DFT results

| compound | space group | case | measured | theory | result |
|---|---|---|---|---|---|
| cubic Pb3SrF8 | Pm-3m, cubic | - | - | HSE06@PBE | theoretical bandgap 5.96 eV |
| tetragonal CdPbH4 | P4/mmm, tetragonal | - | - | MACE-MPA-0 (machine-learned potential) | formation energy from the elements 0.42 eV atom⁻¹ |
| monoclinic KGeI3 | Cc, monoclinic | - | - | r2SCAN with spin-orbit coupling | VB-edge spin splitting Δv from r2SCAN 10 meV; r2SCAN spin splitting at the conduction band minimum 9 meV; r²SCAN conduction-band-edge Rashba constant 0.08 eV Å; fraction of the CBM spin texture along a single axis (r2SCAN) 74 %; r2SCAN overall share of conduction-band-edge spins along a single axis 74 % |
| cubic Sn2K2O3 | - | - | - | HSE | theoretical direct band gap 1.78 eV |
| monoclinic TaHfSe4 | P2/m, monoclinic | - | - | PBE+D3(BJ) | mean layer spacing 6.079 angstrom |
| gamma-GaSe | R3m, rhombohedral | - | band gap 2.1 eV (Photoluminescence) | PBE+D3(BJ) | theoretical direct gap Eg,dir 0.761 eV |
| GaAs, doped with 10^16.6 cm⁻³ Be, grown at 720 °C with anion share 0.4 and 10^−1 bar of hydrogen, annealed at 550 °C | - | - | - | VASP (PBEsol with hybrid band edges) | base-10 logarithm of the hole concentration per cm³ 16.59; log₁₀ of the charge carried by compensating defects in e per cm³ 12.63; μ − μ_sat -1.21 eV |
| GeSb2Se4 | - | sheet, two layers, parallel, Se over a deeper Se | - | rev-vdW-DF2 | density of states within about 0.2 eV of the Fermi energy 0.118 states/eV per atom |
| rhombohedral LiSbO3 | R3c, rhombohedral | - | - | HSE | theoretical direct band gap 3.98 eV; density 5.77 g/cc; formation energy with respect to competing phases 27 meV atom⁻¹ |
| tetragonal Zn4AuPt4Cr | P4mm, tetragonal | - | - | GGA-PBE | formation energy from the elements -0.43 eV atom⁻¹ |
| zinc-blende AlP | F-43m, cubic | - | band gap 2.5 eV (300 K) | HSE06@PBE | theoretical bandgap 2.31 eV |
| AgMo6S8 | R-3 | - | - | r²SCAN | density 5.69 g/cc; formation energy with respect to competing phases 31 meV atom⁻¹; cohesive energy 4.77 eV atom⁻¹; N(EF) 0.53 per eV per atom |
| orthorhombic NiTc5Y3Si6 | F222, orthorhombic | - | - | PET-OMAD, quasi-harmonic to first order (on a structure that the potential relaxed and DFT didn't) | average linear thermal expansion coefficient at room temperature (machine-learning potential) 8.3 ppm/K; mean linear thermal expansion coefficient from 300 to 1000 K predicted by a machine-learning potential 9.0 ppm/K; mean Grüneisen constant at room temperature using a machine-learned force field 1.57; MLIP-predicted coefficient of thermal expansion αa at room temperature 10.5 ppm/K; coefficient of thermal expansion in the b direction at room temperature calculated with a machine learning interatomic potential 9.6 ppm/K; axial thermal expansivity (1/c)(dc/dT) at room temperature from an ML potential 4.8 ppm/K |
| tetragonal ZnCN2 | I-4m2, tetragonal | - | - | r2SCAN, on the structure from HSE06 | high-frequency dielectric constant calculated with r2SCAN 3.43 |
| rock-salt NbC | Fm-3m | - | - | GGA-PBEsol | density of states within about 0.4 eV of the Fermi energy 0.354 states/eV per atom; highest Gamma-point phonon wavenumber of the calculated cell 591.5 cm⁻¹ |
| tetragonal GaInZnSe4 | I-4, tetragonal | - | - | r²SCAN | net magnetization 0.00 μ_B/atom |
| tetragonal WZnSr2N4 | I-4, tetragonal | - | - | HSE | theoretical bandgap 3.32 eV |
| Ti5Mo5Ge2B4 | Cm | - | - | r²SCAN | density 7.23 g/cc; formation energy with respect to competing phases -2 meV atom⁻¹; cohesive energy 5.92 eV atom⁻¹; N(EF) 0.40 per eV per atom |
| ScIr2B2 | Fddd | no spin | - | r²SCAN | V/N 13.8 Å³/atom |
| vacancy-ordered double perovskite Cs2TeCl6 | - | - | - | LDA | electron effective mass m* 0.58 m_e |
| SnBr2 | Pnnm | - | SnBr2 (Pnma): density 4.923 g/cm³, cohesive energy 2.71 eV per atom (heats of formation) | r2SCAN+rVV10 | density 4.47 g/cc; formation energy with respect to competing phases 55 meV atom⁻¹; cohesive energy 2.92 eV atom⁻¹ |
| triclinic K2S2O7 | P1, triclinic | - | K2S2O7 (C2/c): density 2.512 g/cm³ (298 K) | HSE | theoretical direct band gap 7.18 eV; density 2.24 g/cc |
| rhombohedral Au7Cu | R3, rhombohedral | - | - | r²SCAN | V/N 17.2 Å³/atom |
| tetragonal NbScO4 | I-4m2, tetragonal | - | - | r²SCAN | V/N 13.2 Å³/atom |